Calculated properties

## Fr2PtH6 (space group Fm-3m)
r2SCAN shifted to the HSE06 gap results
onset of direct absorption at 10 per μm: 5.34 eV
direct absorption at 589 nm: 0.00 per μm
efficiency of an ideal solar cell 0.5 μm thick by direct absorption: 0.0 %

## Co₂Te (space group Cmcm, orthorhombic)
r2SCAN+rVV10 results
volume: 17.9 Å³ per atom

## PNF2 (space group Cmc21)
r2SCAN+rVV10 results
distance to the next valence band: 0.00 eV

## NaSrAmWO₆ (space group Cm, monoclinic)
r2SCAN results
mean Bader charge (Na): 0.87 e
mean Bader charge (Sr): 1.64 e
mean Bader charge (Am): 2.12 e
mean Bader charge (W): 3.11 e
mean Bader charge (O): -1.29 e

## Ta2GaC (space group R-3m)
r2SCAN results
states at Fermi level with spin-orbit coupling: 0.47 per eV per atom

## Rh3NiGa2 (space group P-3m1), +1.5% shear strain between [0001] and [11-20]
r2SCAN results
remark: doubtful: two programs disagree under PBEsol
net magnetic moment: 0.30 μB per atom

## B2 NiBe
r2SCAN results
bulk modulus: 199 GPa

## ordered Zr₂Se₀.₅S₀.₅ (space group P-6m2, hexagonal)
LDA results
remark: doubtful: the average over energy may be far from the value at the Fermi level itself, and can even change the other way
density of states within about 0.2 eV of the Fermi level: 0.552 states/eV per atom

## ordered Hg₀.₅Zn₀.₅S (space group Pmn2₁, orthorhombic)
r2SCAN results
volume: 22.5 Å³ per atom

## C₁₂H₁₅Cl₃ (space group P-1, triclinic)
r2SCAN+rVV10 results
mean Bader basin volume (C): 9.2 Å³
mean Bader basin volume (H): 6.0 Å³
mean Bader basin volume (Cl): 29.8 Å³

## orthorhombic DyFeO₃
r2SCAN results
remark: 4f moments left out
largest atomic moment: 3.80 μB
magnetisation: 0.00 T
lead of parallel spins over the best other order: -281 meV per magnetic atom
measured: saturation magnetisation 0.0128 T (orthoferrite, weak net moment of canted antiferromagnet)

## Ni5Ag2Sn (space group I4/mmm)
PBEsol results
bulk modulus: 174 GPa

## Bi₂MnScO₆ (space group C2/c, monoclinic)
r2SCAN+U results
quadrupole coupling size (Mn): 17.5 MHz
highest NQR line (Mn): 5.05 MHz
field gradient Vzz (Sc): -3.16 ×10²¹ V/m²
field gradient's asymmetry (Sc): 0.74
quadrupole coupling size (Sc): 16.8 MHz
highest NQR line (Sc): 3.40 MHz

## Ag₃BiS₄ (space group I-42m, tetragonal)
SevenNet-0 (machine-learned potential) results
remark: doubtful: it relaxed to a cell whose proportions differ from the given one's by over 8%; without LO-TO splitting
highest zone-center phonon frequency: 231 cm⁻¹

## LaPd9Zn3 (space group C2/m)
r2SCAN results
states at the Fermi level per eV per atom of its element (La 5d): 0.40
states at the Fermi level per eV per atom of its element (La 4f): 0.038
states at the Fermi level per eV per atom of its element (Pd 4d): 0.25
states at the Fermi level per eV per atom of its element (Zn 3d): 0.009

## SrCd2Sb2 (space group P-3m1), temperature: 600, bands: hse06, carriers: holes, doping: 19
strained cells' stresses (r2SCAN+rVV10) results
longitudinal modulus, as AMSET was given it: 73 GPa

## Gd₃Cu₃Sb₄ (space group I-43d, cubic)
r2SCAN results
remark: with a gain too small to trust
twist of the spin spiral: 158 ° per nm
period of the spin spiral: 23 Å
angle from collinear of the spiral's nearest spins that turn: 71 °

## BaAu₂Si₂ (space group P4/nmm, tetragonal)
r2SCAN results
electrons per atom (filled shells, Ba 5p): 6.0
band centre from the Fermi level (filled shells, Ba 5p): -13.20 eV
electrons per atom (filled shells, Au 5d): 9.6
band centre from the Fermi level (filled shells, Au 5d): -5.27 eV
electrons per atom (filled shells, Si 3p): 3.2
band centre from the Fermi level (filled shells, Si 3p): -3.17 eV

## Cs₅AuCl₄ (space group C2/m, monoclinic)
HSE06 results
calculated band gap: 4.06 eV

## La₂CuGaSe₅ (space group Cmc2₁, orthorhombic), Cu on the Ga site, growth conditions most conducive to defect formation
r2SCAN+rVV10 with HSE06 band edges results
remark: further charges may be stable
formation energy with Fermi level in mid gap: 0.71 eV

## Pt2Ag5Au5 (space group Pmma), 2 + 2 superlattice
PBEsol results
calculated band gap: 0.00 eV

## CsYCdSe₃ (space group Cmcm, orthorhombic), geometry optimized at the r²SCAN+rVV10 level
PBE0 results
calculated least direct gap: 3.80 eV
measured: optical gap 2.54 eV (for light along the 11.1 Å axis, at an unstated temperature, by optical absorption, on a single crystal)

## La₄Ni₂Pd (space group Cc, monoclinic)
r2SCAN results
formation energy: -0.37 eV per atom

## La₄Cu₄O₄Se₃S (space group P4mm, tetragonal)
r2SCAN results
mean longitudinal polar phonon: 37 meV

## PdAuZnGa (space group F-43m)
r2SCAN results
states at the Fermi level per eV per atom of its element (Pd 4d): 0.22
states at the Fermi level per eV per atom of its element (Au 5d): 0.084
states at the Fermi level per eV per atom of its element (Zn 3d): 0.008
states at the Fermi level per eV per atom of its element (Ga 4s): 0.12
states at the Fermi level per eV per atom of its element (Ga 4p): 0.39

## mullite-type BiMn₂O₅
r2SCAN+U results
Curie Weiss temperature: 48 K
measured: Curie-Weiss temperature -236 K (Curie-Weiss fit 350 to 1200 K, magnetic susceptibility)

## monoclinic NiWO₄, ε_biax = +3% in the (100) plane, all other strains zero
r2SCAN+rVV10 results
remark: not the ground state
net magnetic moment: 0.33 μB per atom

## C₄H₁₂N₂S₂Zn (space group C2/c, monoclinic)
r2SCAN+rVV10 results
mean electron effective mass: 1.60 electron masses

## PbCdSSe (space group P6₃mc, hexagonal)
LDA results
remark: without LO-TO splitting
highest zone-center phonon frequency: 287 cm⁻¹

## rhombohedral molybdenum diboride (10-14)/tetragonal AlGaAs₂(100) [zincblende (110)] interface
r2SCAN+rVV10 with HSE06 band edges results
remark: this method failed a lab check: a barrier's change between two metals on one substrate
electron barrier: 0.87 eV
hole barrier: 0.88 eV

## SrPdAgAs₂ (space group P4/nmm, tetragonal), (100)-oriented surface, film thickness 4.4 Å
r2SCAN+D3(BJ)-ATM results
surface energy: 0.92 J/m²

## K₂CN₂ (space group C2/m, monoclinic)
r2SCAN results
electrons per atom (filled shells, K 3p): 6.0
band centre from the valence band top (filled shells, K 3p): -13.15 eV
electrons per atom (filled shells, C 2p): 2.0
band centre from the valence band top (filled shells, C 2p): -4.30 eV
electrons per atom (filled shells, N 2p): 4.1
band centre from the valence band top (filled shells, N 2p): -2.39 eV